{"formula": "Ti8C2N", "sg": "C2/m", "xc": "PBEsol+DMFT", "γ [mJ/(mol K²)]": 24.14}
{"formula": "SrNiCu2(10-10) slab", "sg": "No. 166", "case": "3.6 Å film", "xc": "PBEsol+DMFT", "γ [mJ/(mol K²)]": 18.104}
{"formula": "CaRu6P4", "sg": "No. 187", "xc": "r2SCAN meta-GGA", "E_above_hull [meV per atom]": 22, "cohesion energy [eV/atom]": 5.57, "density of states at the Fermi level [per eV per atom]": 0.40, "unrenormalized Sommerfeld coefficient γ0 [mJ/(mol K²)]": 10.2, "crystal density [g/cm3]": 8.36}
{"formula": "Sc2Fe3Si", "sg": "No. 166", "xc": "r2SCAN meta-GGA", "E_above_hull [meV per atom]": 21, "cohesion energy [eV/atom]": 4.87, "density of states at the Fermi level [per eV per atom]": 0.55, "unrenormalized Sommerfeld coefficient γ0 [mJ/(mol K²)]": 7.80, "crystal density [g/cm3]": 5.45}
{"formula": "fluorite CaF2", "expt.": "linear thermal expansion coefficient 18.9 10⁻⁶/K (300 K), Grüneisen parameter 1.68 (fluorite, thermodynamic, from thermal expansion, compressibility and specific heat), heat capacity 67.03 J/(mol K) (fluorite, 298 K), standard entropy 68.87 J/(mol K)", "xc": "PET-OMAD-S (machine-learned potential)", "direction-averaged CLTE at 300 K [ppm/°C]": 19.09, "thermodynamic Grüneisen parameter γth at 300 K": 1.744, "CP(T = 300 K) [J/(mol K)]": 67.77, "standard entropy at 298.15 K [J/(mol K)]": 69.03}
{"formula": "chalcopyrite MgSiP2", "sg": "No. 122", "xc": "r2SCAN meta-GGA", "constant-volume heat capacity at 50 K [J/(mol K)]": 12.4, "constant-volume heat capacity at 100 K [J/(mol K)]": 35.2, "constant-volume heat capacity at 200 K [J/(mol K)]": 68.0, "constant-volume heat capacity at 298 K [J/(mol K)]": 82.8, "constant-volume heat capacity at 600 K [J/(mol K)]": 94.8, "constant-volume heat capacity at 1000 K [J/(mol K)]": 98.0}
{"formula": "VRhIrZn", "sg": "No. 216", "xc": "r2SCAN meta-GGA", "E_above_hull [meV per atom]": 78, "cohesion energy [eV/atom]": 5.14, "density of states at the Fermi level [per eV per atom]": 0.85, "unrenormalized Sommerfeld coefficient γ0 [mJ/(mol K²)]": 7.96, "crystal density [g/cm3]": 12.63, "formation energy with SOC [eV/atom]": -0.457}
{"formula": "FeNiPt4", "sg": "Cmmm", "xc": "r2SCAN meta-GGA", "E_above_hull [meV per atom]": 0.0, "cohesion energy [eV/atom]": 5.60, "density of states at the Fermi level [per eV per atom]": 0.53, "unrenormalized Sommerfeld coefficient γ0 [mJ/(mol K²)]": 7.44, "crystal density [g/cm3]": 17.55, "formation energy with SOC [eV/atom]": -0.244}
{"formula": "MnGa4", "sg": "No. 229", "case": "+2% biaxial strain in the (110) plane, other dimensions held", "expt.": "MnGa4 (Im-3m): Sommerfeld coefficient 9.15 mJ/(mol K²) (at low temperatures, by relaxation calorimetry, on several crystals glued together)", "xc": "PBEsol+DMFT", "remark": "not the ground state", "γ [mJ/(mol K²)]": 18.980}
{"formula": "Ca2LaAu2", "sg": "No. 11", "xc": "r2SCAN meta-GGA", "E_above_hull [meV per atom]": 65, "cohesion energy [eV/atom]": 3.67, "density of states at the Fermi level [per eV per atom]": 0.71, "unrenormalized Sommerfeld coefficient γ0 [mJ/(mol K²)]": 8.35, "crystal density [g/cm3]": 6.78, "formation energy with SOC [eV/atom]": -0.701}
{"formula": "alpha-FeSO4", "sg": "No. 63", "expt.": "heat capacity 100.6 J/(mol K) (298.15 K, calorimetry)", "xc": "r2SCAN+U", "constant-volume heat capacity at 50 K [J/(mol K)]": 15.0, "constant-volume heat capacity at 100 K [J/(mol K)]": 43.2, "constant-volume heat capacity at 200 K [J/(mol K)]": 76.8, "constant-volume heat capacity at 298 K [J/(mol K)]": 97.8, "constant-volume heat capacity at 600 K [J/(mol K)]": 128.4, "constant-volume heat capacity at 1000 K [J/(mol K)]": 141.0}
{"formula": "Ru2CoSn", "sg": "No. 216", "case": "on the lattice of Fe2CoSn", "xc": "PBEsol+DMFT", "γ [mJ/(mol K²)]": 61.68}
{"formula": "PtIrTe4", "sg": "No. 10", "xc": "r2SCAN+rVV10", "E_above_hull [meV per atom]": 0.0, "cohesion energy [eV/atom]": 4.36, "density of states at the Fermi level [per eV per atom]": 0.24, "unrenormalized Sommerfeld coefficient γ0 [mJ/(mol K²)]": 3.42, "crystal density [g/cm3]": 10.08, "formation energy with SOC [eV/atom]": -0.383}
{"formula": "PdBe", "sg": "Pnma", "xc": "r2SCAN, harmonic, at constant volume", "harmonic heat capacity CV at 298 K (r2SCAN) [J/(mol K)]": 40.8}
{"formula": "AgCuHgSiS4", "sg": "No. 82", "xc": "r2SCAN meta-GGA", "S_vib at 50 K [J/(mol K)]": 52.0, "S_vib at 100 K [J/(mol K)]": 112.0, "S_vib at 200 K [J/(mol K)]": 206.4, "S_vib at 298 K [J/(mol K)]": 274.4, "S_vib at 600 K [J/(mol K)]": 405.6, "S_vib at 1000 K [J/(mol K)]": 505.6}
{"formula": "AgInSe2", "sg": "No. 160", "case": "element: Ag", "xc": "r2SCAN+rVV10, harmonic", "r2SCAN ratio of the top to the bottom of the first phonon gap (1 if gapless)": 1.11, "r2SCAN ZPE [meV per atom]": 20.6, "vibrational entropy S_vib at 298 K (r2SCAN) [J/(mol K)]": 186.4, "r2SCAN Ag-projected mean phonon frequency ⟨ω⟩ [cm^-1]": 60, "r²SCAN average force constant of silver [N/m]": 40, "one-dimensional root-mean-square displacement of silver at 0 K from r2SCAN [Å]": 0.0676}
{"formula": "MoWSiGe3", "sg": "Amm2", "case": "1 + 1 superlattice", "xc": "PBEsol+DMFT", "γ [mJ/(mol K²)]": 1.812}
{"formula": "PtCu3Zn", "sg": "C2/m", "xc": "r2SCAN meta-GGA", "E_above_hull [meV per atom]": 61, "cohesion energy [eV/atom]": 3.97, "density of states at the Fermi level [per eV per atom]": 0.31, "unrenormalized Sommerfeld coefficient γ0 [mJ/(mol K²)]": 3.65, "crystal density [g/cm3]": 11.8, "formation energy with SOC [eV/atom]": -0.194}
{"formula": "NbV3As4Te4", "sg": "No. 5", "xc": "PBEsol+DMFT", "γ [mJ/(mol K²)]": 81.24}
{"formula": "HfCo2Al5", "sg": "No. 139", "xc": "PBEsol+DMFT", "γ [mJ/(mol K²)]": 10.456}
{"formula": "NiVP2", "sg": "P63/mmc", "xc": "PBEsol+DMFT", "γ [mJ/(mol K²)]": 6.220}
{"formula": "Ir4Ni(0001) slab", "sg": "No. 166", "case": "10.7 Å film", "xc": "PBEsol+DMFT", "γ [mJ/(mol K²)]": 18.140}
{"formula": "MgV2O6", "sg": "No. 12", "expt.": "heat capacity 39.47 cal/(mol K) (298 K)", "xc": "r2SCAN meta-GGA", "constant-volume heat capacity at 50 K [J/(mol K)]": 21.6, "constant-volume heat capacity at 100 K [J/(mol K)]": 65.7, "constant-volume heat capacity at 200 K [J/(mol K)]": 127.8, "constant-volume heat capacity at 298 K [J/(mol K)]": 161.1, "constant-volume heat capacity at 600 K [J/(mol K)]": 201.6, "constant-volume heat capacity at 1000 K [J/(mol K)]": 215.1}
{"formula": "TlBa2CuHgO5", "sg": "No. 107", "xc": "r2SCAN meta-GGA", "E_above_hull [meV per atom]": 62, "cohesion energy [eV/atom]": 4.03, "density of states at the Fermi level [per eV per atom]": 0.14, "unrenormalized Sommerfeld coefficient γ0 [mJ/(mol K²)]": 3.4, "crystal density [g/cm3]": 7.75, "formation energy with SOC [eV/atom]": -1.548}